We ran PBEsol, quasi-harmonic to first order, at constant pressure, with the electrons' part, if any on Y4Ni2C5 [Pmm2] and found that its isobaric heat capacity C_p at 300 K (PBEsol) is 223 J/(mol K). We ran PBE on NaCl-type BaTe and found that its linear CTE α_avg (300 K) is 16.31 ppm/°C, its thermodynamic Grüneisen parameter γ_th at 300 K is 1.518, its isobaric heat capacity at 300 K is 50.40 J/(mol K) and its S(298.15 K) is 102.66 J/(mol K). In experiments on BaTe (Fm-3m), the standard entropy is 99.6 J/(mol K) (298 K). We ran PBEsol, quasi-harmonic to first order, at constant pressure, with the electrons' part, if any on SrB2C6 [Fmm2] and found that its isobaric heat capacity C_p at 300 K (PBEsol) is 101.7 J/(mol K). We ran PBEsol on Al3P2As [P3m1] and found that its isobaric heat capacity at 300 K is 127.02 J/(mol K), its S(298.15 K) is 140.82 J/(mol K), its mean long-wavelength refractive index is 2.950 and its n_e − n_o is -0.001. We ran a learned potential, harmonic, on a structure that the potential relaxed and DFT didn't on LiAlSi3O8 [C2] (element: Li) and found that its ω_upper/ω_lower of the lowest phonon gap (MLIP, 1 if none) is 1.1, its zero-point energy from a machine-learned potential is 98.5 meV per atom, its S_vib (298 K, MLIP) is 188 J/(mol K), its Li-projected average phonon frequency ⟨ω⟩ (ML potential) is 211 cm⁻¹ and its rms displacement of Li along one axis at 298 K from a machine-learned potential is 0.182 angstrom. When xenotime YPO4 [I4_1/amd] is calculated with PBEsol, quasi-harmonic to first order, at constant pressure, with the electrons' part, if any, the isobaric heat capacity C_p at 300 K (PBEsol) is 100.8 J/(mol K). When it is measured, the heat capacity is 99.24 J/(mol K) (298.15 K, experimental value quoted from Gavrichev et al. 2010). When w-BN is calculated with PBEsol, the linear CTE α_avg (300 K) is 1.588 ppm/°C, the thermodynamic Grüneisen parameter γ_th at 300 K is 0.799, the isobaric heat capacity at 300 K is 16.404 J/(mol K) and the S(298.15 K) is 6.770 J/(mol K). Experiment gives it a linear thermal expansion coefficient of 2.7 10⁻⁶/K (wurtzite, 296 K) and a heat capacity of 16.51 J/(mol K) (w-BN (wurtzite), 300 K). Experiment gives BN (hexagonal, P63/mmc) a standard entropy of 14.8 J/(mol K) (298 K). We ran a learned potential, harmonic, on a structure that the potential relaxed and DFT didn't on Pd2AgH2 [P3m1] and found that its ω_upper/ω_lower of the lowest phonon gap (MLIP, 1 if none) is 3.65, its zero-point energy from a machine-learned potential is 88.0 meV per atom and its S_vib (298 K, MLIP) is 127.5 J/(mol K). When Ge-I is calculated with PBEsol, the linear CTE α_avg (300 K) is 6.314 ppm/°C, the thermodynamic Grüneisen parameter γ_th at 300 K is 0.758, the isobaric heat capacity at 300 K is 23.25 J/(mol K) and the S(298.15 K) is 32.41 J/(mol K). In experiments on it, the linear thermal expansion coefficient is 5.8 10⁻⁶/K (diamond), the Grüneisen parameter is 0.72 (at normal volume (V/V0 = 1)), the heat capacity is 22.5 J/(mol K) (diamond, 273 to 373 K) and the standard entropy is 31.09 J/(mol K) (298.15 K, evaluated compilation). When bromellite (BeO) is calculated with PBEsol, the minimum optical phonon frequency ω_min at the Γ point (imaginary modes negative) is 323.7 cm⁻¹, the linear CTE α_avg (300 K) is 4.341 ppm/°C, the basal-plane linear expansion coefficient α_⊥ at 300 K is 4.518 ppm/°C, the linear thermal expansion coefficient parallel to the c axis at 300 K is 3.989 ppm/°C, the thermodynamic Grüneisen parameter γ_th at 300 K is 0.910 and the isobaric heat capacity at 300 K is 25.88 J/(mol K). In the lab, it shows a linear thermal expansion coefficient of 9 10⁻⁶/K (wurtzite, ceramic), a linear thermal expansion coefficient of 8.2 10⁻⁶/K (in the basal plane, 293 to 793 K, X-ray powder diffraction), a linear thermal expansion coefficient of 8.9 10⁻⁶/K (along c, 301 to 1405 K), a Grüneisen parameter of 1.27 and a heat capacity of 25 J/(mol K) (ceramic, BeO > 99%). We ran PET-OMAD-S (machine-learned potential) on ilmenite-type NaNbO3 [R-3] and found that its linear CTE α_avg (300 K) is 14.12 ppm/°C, its thermodynamic Grüneisen parameter γ_th at 300 K is 1.183, its isobaric heat capacity at 300 K is 99.05 J/(mol K) and its S(298.15 K) is 103.10 J/(mol K). Experiment gives NaNbO3 (rhombic, Pbcm) a standard entropy of 117 J/(mol K) (298 K). We ran PBEsol on rock-salt LiCl [Fm-3m] (at 2.5 GPa) and found that its linear CTE α_avg (300 K) is 29.57 ppm/°C, its thermodynamic Grüneisen parameter γ_th at 300 K is 1.667, its isobaric heat capacity at 300 K is 46.94 J/(mol K) and its S(298.15 K) is 52.54 J/(mol K). In the lab, LiCl (Fm-3m) at ambient pressure shows a heat capacity of 12 cal/(mol K) (298 K). In the lab, LiCl (NaCl structure, Fm-3m) at ambient pressure shows a Grüneisen parameter of 1.69 (298 K, thermal expansion data). In the lab, LiCl (cubic, Fm-3m) at ambient pressure shows a standard entropy of 59.3 J/(mol K) (298 K). In the lab, LiCl (rocksalt, Fm-3m) at ambient pressure shows a linear thermal expansion coefficient of 44 10⁻⁶/K (293 K). We ran PBEsol, harmonic on A-site-ordered perovskite CaCu3Fe4O12 [Im-3] (element: Cu) and found that its upper bound over lower bound of the lowest phononic bandgap from DFT-PBEsol (taken as 1 without a gap) is 1.06, its PBEsol zero-point energy is 70.0 meV per atom, its vibrational entropy at 298 K (PBEsol) is 324 J/(mol K), its average Cu vibrational frequency (PBEsol) is 245 cm⁻¹, its copper mean force constant ⟨F⟩ calculated with PBEsol is 287 N/m and its 1D u_rms (Cu, 0 K, PBEsol) is 0.0365 angstrom. When LaNi2Rh2Si [Cmmm] is calculated with PBEsol, harmonic, at constant volume, the PBEsol harmonic phonon heat capacity C_V at 298 K is 139.2 J/(mol K). We ran PET-OMAD-S (machine-learned potential) on L10 AuCu [P4/mmm] (at 9 GPa) and found that its minimum optical phonon frequency ω_min at the Γ point (imaginary modes negative) is 168.5 cm⁻¹, its linear CTE α_avg (300 K) is 11.99 ppm/°C, its thermodynamic Grüneisen parameter γ_th at 300 K is 2.477, its isobaric heat capacity at 300 K is 49.06 J/(mol K) and its S(298.15 K) is 75.08 J/(mol K). As measured, AuCu (phase not stated) at ambient pressure has a standard entropy of 19.1 cal/(mol K) (298.15 K). As measured, Cu0.5Au0.5 (alloy, Fm-3m) at ambient pressure has a heat capacity of 24.66 J/(mol K) (298.15 K, isothermal calorimetry). As measured, AuCu (ordered, face-centred tetragonal, P4/mmm) at ambient pressure has a linear thermal expansion coefficient of 13.3 10⁻⁶/K (293 K). We ran r2SCAN+rVV10, harmonic on ThNI [P4/nmm] and found that its r2SCAN first phonon gap ω_top/ω_bottom (no gap = 1) is 1.76, its zero-point energy (r2SCAN) is 41.8 meV per atom, its harmonic vibrational entropy at 298 K from r2SCAN is 101.4 J/(mol K) and its constant-volume heat capacity at 298 K (r2SCAN, harmonic approximation) is 65.1 J/(mol K). When antifluorite Rb2Te [Fm-3m] is calculated with PET-OMAD-S (machine-learned potential), the minimum optical phonon frequency ω_min at the Γ point (imaginary modes negative) is 71.49 cm⁻¹, the linear CTE α_avg (300 K) is 36.02 ppm/°C, the thermodynamic Grüneisen parameter γ_th at 300 K is 1.592, the isobaric heat capacity at 300 K is 78.00 J/(mol K) and the S(298.15 K) is 166.71 J/(mol K). When pyrite CuS2 is calculated with PET-OMAD-S (machine-learned potential), the minimum optical phonon frequency ω_min at the Γ point (imaginary modes negative) is 101.6 cm⁻¹, the linear CTE α_avg (300 K) is 13.99 ppm/°C, the thermodynamic Grüneisen parameter γ_th at 300 K is 1.593, the isobaric heat capacity at 300 K is 69.24 J/(mol K) and the S(298.15 K) is 88.71 J/(mol K). When LaTeCl [P4/nmm] is calculated with r2SCAN+rVV10, quasi-harmonic to first order, at constant pressure, with the electrons' part, if any, the r2SCAN isobaric heat capacity at 300 K is 73.8 J/(mol K). We ran r2SCAN, harmonic on ReGaGe [I4mm] and found that its harmonic vibrational entropy at 298 K from r2SCAN is 92.1 J/(mol K), its min. cell-doubling phonon freq. (r2SCAN, imaginary as negative) is 119 cm⁻¹, its highest zone-centre mode frequency from r²SCAN, neglecting LO–TO splitting is 283 cm⁻¹, its average phonon frequency (r2SCAN) is 178 cm⁻¹, its zero-point energy (r2SCAN) is 33.2 meV per atom and its r²SCAN minimum phonon frequency (negative if imaginary, otherwise set to 0) is 0 cm⁻¹. When KNa2PO4 [I-42m] (element: Na) is calculated with PET-MAD, harmonic, at constant volume, on a structure that the potential relaxed and DFT didn't, the lattice specific heat C_v at 298 K (harmonic phonons, ML potential) is 149.6 J/(mol K). We ran PBEsol, quasi-harmonic to first order, at constant pressure on MnP-type PdGe and found that its isobaric heat capacity C_p at 300 K (PBEsol) is 49.0 J/(mol K). When ZrNb2GeC2 [P63/mmc] is calculated with PBEsol, quasi-harmonic to first order, at constant pressure, with the electrons' part, if any, the isobaric heat capacity C_p at 300 K (PBEsol) is 123.6 J/(mol K). When LiIrGa2 [Fm-3m] (at 12 GPa) is calculated with PET-OMAD-S (machine-learned potential), the minimum optical phonon frequency ω_min at the Γ point (imaginary modes negative) is 182.2 cm⁻¹, the linear CTE α_avg (300 K) is 9.613 ppm/°C, the thermodynamic Grüneisen parameter γ_th at 300 K is 1.814, the isobaric heat capacity at 300 K is 90.44 J/(mol K) and the S(298.15 K) is 118.12 J/(mol K).